Laboratory data

compound, source, unit-cell volume
"ZnS (zincblende, F-43m, Z = 4, 298 K)", lab-measured, "159.5 Å³, or 19.94 Å³ per atom"
"BaCa2C2O6F2 (Cmcm, Z = 4, diffraction)", lab-measured, "690.1 Å³, or 13.27 Å³ per atom"
"MnGa2O4 (Fd-3m, 56 atoms per cell, powder)", lab-measured, "600.1 Å³, or 10.72 Å³ per atom"
"Na3TlO2 (Pnma, 24 atoms per cell, diffraction)", lab-measured, "412.4 Å³, or 17.18 Å³ per atom"
"ThSiO4 (α, zircon type (thorite), I41/amd, 24 atoms per cell, grown from fluoride melt)", lab-measured, "322.7 Å³, or 13.45 Å³ per atom"
"HfTe2 (P-3m1, 3 atoms per cell)", lab-measured, "90.01 Å³, or 30.00 Å³ per atom"
"NdZn11 (I41/amd, 48 atoms per cell, diffraction)", lab-measured, "771.2 Å³, or 16.07 Å³ per atom"
"TaS2 (delta, R-3m, hexagonal axes, 18 atoms per cell)", lab-measured, "347.2 Å³, or 19.29 Å³ per atom"